Computed values

Compound  Symmetry  Case  Theory  Remark  Result  measured
Tl2CmP2S7  C2/m  -  r2SCAN+rVV10  -  V/N 24.9 Å³ per atom  -
titanium nitride Ti2N  P-3m1  -  DFT (r2SCAN)  -  V/N 12.3 Å³ per atom  Ti2N (I41/amd): volume = 12.58 Å³/atom (diffraction)
Y3HfIr4  P4/mmm  193Ir Mössbauer spectrum  DFT (r2SCAN)  -  average isomer shift relative to Ir metal 1.31 mm/s  -
KSeO2Br  P21/m  -  DFT (LDA)  doubtful  directionally averaged hole effective mass (harmonic mean) 0.578 m_0  -
CaAs2O6  P-31m  O self-interstitial, in the growth that favours it most  r2SCAN with HSE06 band edges  further charges may be stable  E_form (EF at midgap) 3.33 eV  -
K3NaP2O6F2 (0001) surface  P-3m1  half a plane of K termination above F  DFT (r2SCAN)  -  surface relaxation Δz of the outer K atoms (relative to the slab center, outward positive) -0.30 angstrom  -
intermetallic Ag12Zn3Ga  P4/mmm  -  DFT (r2SCAN)  -  Ag 4d electron count per atom (filled states) 9.9; Ag 4d-band center vs. EF (occupied states) -5.10 eV; Zn 3d electron count per atom (filled states) 10; Zn 3d-band center vs. EF (occupied states) -7.74 eV; Ga 4s electron count per atom (filled states) 1.5; Ga 4s-band center vs. EF (occupied states) -6.39 eV  -
BaAs2Te4  Fdd2  -  r2SCAN+rVV10 shifted to the HSE06 gap  -  real part of the refractive index for E ∥ a at 589 nm 4.04; index of refraction for b-polarized light (589 nm) 5.08; refractive index n in the crystallographic c direction at λ = 589 nm 3.61  -
cerium ruthenium bromide Ce6RuBr10  P-1  -  r2SCAN+U  -  maximum integrated spin magnetization within an atomic sphere 1.12 μB  -
calcium osmium nitride Ca3OsN3  P63/m  -  DFT (r2SCAN)  -  average spin moment per Os atom including induced moments 1.75 μB  -
monoclinic HfO2  P21/c  Ba on Hf's site next to Sr on Hf's site  PBE0  the host may rearrange around Ba_Hf–Sr_Hf(0); the host may rearrange around Ba_Hf(0); the host may rearrange around Sr_Hf(0)  binding energy of the complex (Ba(Hf)^{0} + Sr(Hf)^{0} ⇌ (Ba(Hf)-Sr(Hf))^{0}, positive = bound) 1.80 eV  -
intermetallic NbMnGa  P63/mmc  -  DFT-PBEsol  -  cell parameter a 4.343 angstrom; c-axis lattice parameter 5.292 angstrom; volumetric mass density 8.360 g cm⁻³; mean NN distance 2.553 angstrom  -
Cs2NaAsBrCl5  I4mm  -  DFT (r2SCAN)  doubtful  directionally averaged hole effective mass (harmonic mean) 2.261 m_0  -
rubidium tantalum chloride Rb2TaCl6  I4/mmm  -  r2SCAN+rVV10  -  maximum integrated spin magnetization within an atomic sphere 0.53 μB  -
SrCaMg2Sn2  P-3m1  -  DFT (r2SCAN)  -  lightness (L*) 80; a* value -4; b* value 4; chroma C* 5  -
Ca2HfS4  Cmmm  electrons  r2SCAN + SOC  -  Seebeck coefficient at 600 K and a carrier concentration of 1e+18 cm⁻³ -599 μV/K; Seebeck coefficient at 600 K and a carrier concentration of 1e+19 cm⁻³ -403 μV/K; Seebeck coefficient at 600 K and a carrier concentration of 1e+20 cm⁻³ -220 μV/K; Seebeck coefficient at 600 K and a carrier concentration of 1e+21 cm⁻³ -87 μV/K  -
barium oxide BaO2  Pa-3  -  DD-r2SCANH with spin-orbit coupling  -  computed bandgap 5.87 eV  -
Nb4VMo3  Pmmm  -  DFT (r2SCAN)  -  stiffness coefficient c11 337 GPa; stiffness coefficient c12 130 GPa; stiffness coefficient c13 128 GPa; stiffness coefficient c22 283 GPa; stiffness coefficient c23 176 GPa; stiffness coefficient c33 275 GPa  -
ordered ScGa1.5Al1.5  Pmmm  -  DFT (r2SCAN)  -  reflectivity for light of wavelength 450 nm 68 %; reflectivity for light of wavelength 550 nm 66 %; reflectivity for light of wavelength 633 nm 61 %; reflectivity for light of wavelength 650 nm 60 %  -
KAgHfSeS2  P21/m  -  hybrid DFT (HSE06)  -  computed bandgap 1.21 eV  -
barium strontium tin selenide BaSrSn2Se4  P2/m  vacant Sn site, site 1f at 0 0.5 0.5, in the growth that favours it most  r2SCAN+rVV10 with HSE06 band edges  further charges may be stable; By its imaginary polar vibration the perfect crystal would distort at 0 K, and these numbers are for the undistorted form  E_form (EF at midgap) 0.02 eV  -
cesium gold bromide Cs5AuBr4  I4/mmm  -  hybrid DFT (HSE06)  -  computed lowest direct bandgap 3.23 eV; computed electronic band gap Eg with SOC included 3.18 eV; computed smallest direct gap including spin–orbit coupling (SOC) 3.18 eV  -
bismuth selenide Bi2Se3  P-3m1  -  r2SCAN+rVV10  -  energy above hull (E_hull) 0.0 meV/atom; cohesive energy 3.07 eV per atom; volumetric mass density 7.36 g cm⁻³; formation energy per atom including spin-orbit coupling -0.330 eV per atom  Bi2Se3 (R-3m): cohesive energy = 2.62 eV per atom (heats of formation), density = 7.51 g/cm³ (298 K); Bi2Se3 (tetradymite type, R-3m): formation enthalpy = -140 kJ/mol (273 K)
Al6P5As  C222  +2.4% uniaxial strain along [010]  PET-MAD-S 1.6 (machine-learned potential)  -  V/N 21.1 Å³ per atom  -